Calculated properties

| Formula | Symmetry | System | Theory | Remark | Result | expt. |
|---|---|---|---|---|---|---|
| HfTe | Pnma | - | r²SCAN | - | formation energy -0.8 eV atom⁻¹ | - |
| Pt3CuNi4 | Pmm2 | - | GGA-PBEsol | - | longitudinal wave velocity of the polycrystalline aggregate 4.877 km s⁻¹; shear sound speed (polycrystalline) 2.400 km s⁻¹; elastic-constant Debye temperature T_D 346.2 K | - |
| Al2AuRu | Cmmm | - | r²SCAN | - | density of states at the Fermi level 0.32 per eV per atom | - |
| F22Sr5Zr3 | P21212 | - | r²SCAN | signs depend on the cell's orientation | electro-optical coefficient r52 -0.41 pm/V; electro-optical coefficient r63 0.36 pm/V; electro-optical coefficient r41 -0.17 pm/V | - |
| Ag2I5Pt | Cm | - | r2SCAN+rVV10 | - | plasma frequency ω_p 2.37 eV; RMS Fermi velocity 7.91 ×10⁵ m/s; λ × ρ_0 78.4 ×10⁻¹⁶ Ω m²; ω_p,min 0.27 eV; max. plasma freq. 4.09 eV; resistivity–mean free path product along the best axis 26.7 ×10⁻¹⁶ Ω m² | - |
| At2Eu2S | R-3m | - | HSE | - | calculated bandgap 1.5 eV | - |
| arsenic trioxide (As2O3) | C2 | - | r2SCAN+rVV10 shifted to the HSE06 gap | - | refractive index in the long-wavelength limit 1.89; electronic part of the relative permittivity (ε_el) 3.57; optical constant n at 589 nm 1.93; Δn (long-wavelength limit) 0.106; birefringence Δn at 589 nm 0.117; Abbe no. 29 | As2O3 (claudetite, P21/c): size of the birefringence 0.14 (greatest minus least index); As2O3 (isotropic, octahedral form, Fd-3m): refractive index 1.755 (at 589 nm, made by sublimation) |
| Ac2Cs2Se6Zr | C2/m | aluminum on the zirconium site (Al(Zr)) | r2SCAN+rVV10 with HSE06 band edges | - | FWHM at 300 K of the luminescence from electron capture by a centre of charge 0 0.49 eV | - |
| N6Zn | C2 | -1.6% biaxial strain in the (001) plane | HSE | - | calculated lowest direct band-gap energy E_dir 4.877 eV | - |
| Ba2ZnBiSb | Cmc21 | - | r2SCAN+rVV10 | - | average Ba Bader charge 1.27 e; average Zn Bader charge 0.14 e; average Bi Bader charge -1.30 e; average Sb Bader charge -1.38 e | - |
| Pd8Ti2V | C2/m | - | r²SCAN | - | ρ × λ (worst axis) 32.3 ×10⁻¹⁶ Ω m² | - |
| AgAuSc2Sn2 | Pm | - | r²SCAN | - | Sc 3d projected DOS at the Fermi level (states/eV per Sc atom) 0.12; Ag 4d projected DOS at the Fermi level (states/eV per Ag atom) 0.005; Au 5d projected DOS at the Fermi level (states/eV per Au atom) 0.005; Sn 5s projected DOS at the Fermi level (states/eV per Sn atom) 0.00; Sn 5p projected DOS at the Fermi level (states/eV per Sn atom) 0.025 | - |
| Cl2FRbV | P4/mmm | - | r2SCAN+U | - | electron band mass 1.70 m_e | - |
| AuIn4La | Cmcm | - | r²SCAN | - | real permittivity ε′ at 633 nm -8.6; imaginary part of the dielectric constant at a wavelength of 633 nm 24 | - |
| AgF8SrZn2 | I-4 | - | r²SCAN | - | magnetic polarization J 0.073 T | - |
| Bi2BrO4Sm | P4/mmm | - | r²SCAN | - | K_0 72 GPa | - |
| cubic CaTe(100) on an orthorhombic BaSi2O5(100) substrate | - | - | r2SCAN+rVV10 | - | W_sep 0.433 J m-2; shortest nearest-neighbour distance across the interface 2.40 angstrom; potential step due to the interface dipole 2.53 eV | - |
| KPb2Rb3Zn2 | Pm | - | r2SCAN + spin-orbit coupling | - | magnitude of the valence-band spin splitting 17 meV; magnitude of the conduction-band spin splitting 41 meV; conduction-band spin-splitting constant α 0.81 eV Å | - |
| molybdenum ferrite (Fe2MoO4) | C2/m | at 300 K | r2SCAN+U | - | third-order anharmonic force in classically sampled thermal configurations as a percent of the harmonic force 18; four-phonon share of heat-carrying phonon scattering in per cent 3; off-diagonal contribution to lattice thermal conductivity in percent 2 | - |
| CoMg14Ni | Amm2 | - | r²SCAN | - | EFG tensor eigenvalue V_zz for Co 1.51 ×10²¹ V/m²; η of the EFG at Co 0.41; magnitude of the Co quadrupole coupling constant 15.3 MHz; highest Co NQR frequency 3.22 MHz; EFG tensor eigenvalue V_zz for Ni -0.73 ×10²¹ V/m²; η of the EFG at Ni 0.28 | - |
| IrNaS2 | R3m | - | r²SCAN | without LO-TO splitting | top zone-centre optical mode 347 cm^-1 | - |
| CuSSb | Pmn21 | - | GAM | - | N(E) within ~0.2 eV of E_F 0.325 states/eV per atom | - |
| LiCoP3O9 | P212121 | - | r2SCAN+U | - | magnetic moment per atom 0.2 μB per atom | - |
| As-for-Ge substitution at the Al/Ge interface, Al(001) on Ge(001) | - | 1.55×10¹⁴ per cm² | HSE | an idealized interface; the same calculation in r2SCAN failed its lab check | barrier height for electrons (Φ_B,n) 0.38 eV; barrier height for hole injection from the contact 0.37 eV | - |
| InSe(0001) (P-6m2) on a monoclinic ZnWO4(010) substrate | - | - | r2SCAN+rVV10 | - | W_sep 0.318 J m-2; shortest nearest-neighbour distance across the interface 3.12 angstrom; potential step due to the interface dipole -0.0785 eV | - |
| benitoite-type BaO9Si3Sn | - | at 600 K | r²SCAN | - | third-order anharmonic force in classically sampled thermal configurations as a percent of the harmonic force 19; four-phonon share of heat-carrying phonon scattering in per cent 15; off-diagonal contribution to lattice thermal conductivity in percent 30 | - |
| MoN2Ti2V | Imm2 | - | HSE | - | V/N 12 A^3/atom | - |
| MoPt2-type Pt2V | Immm | - | vdW-DF3-opt2 | - | lattice parameter a 2.728 angstrom; b-axis length 3.795 angstrom; c-axis lattice parameter 8.368 angstrom | a = 2.73, b = 3.8, c = 8.323 Å (diffraction, on the paper's own axes) |
| α-cadmium phosphide | P42/nmc | - | HSE | - | calculated bandgap 0.8 eV | band gap 0.5 eV (tetragonal, approximate value) |
| BrCa2MnO3 | P4/nmm | - | HSE06+D3(BJ) | not the ground state; doubtful | calculated bandgap 1.3 eV | - |
| GaO12Rb2Te3 | R-3m | - | r²SCAN | - | mean atoms-in-molecules (AIM) basin volume for Rb 27.1 Å3; mean atoms-in-molecules (AIM) basin volume for Ga 6.8 Å3; mean atoms-in-molecules (AIM) basin volume for Te 8.4 Å3; mean atoms-in-molecules (AIM) basin volume for O 14.3 Å3 | - |
| AlCoNiZr | F-43m | - | r²SCAN | - | Zr 4d projected DOS at the Fermi level (states/eV per Zr atom) 0.29; Co 3d projected DOS at the Fermi level (states/eV per Co atom) 0.10; Ni 3d projected DOS at the Fermi level (states/eV per Ni atom) 0.12; Al 3p projected DOS at the Fermi level (states/eV per Al atom) 0.14 | - |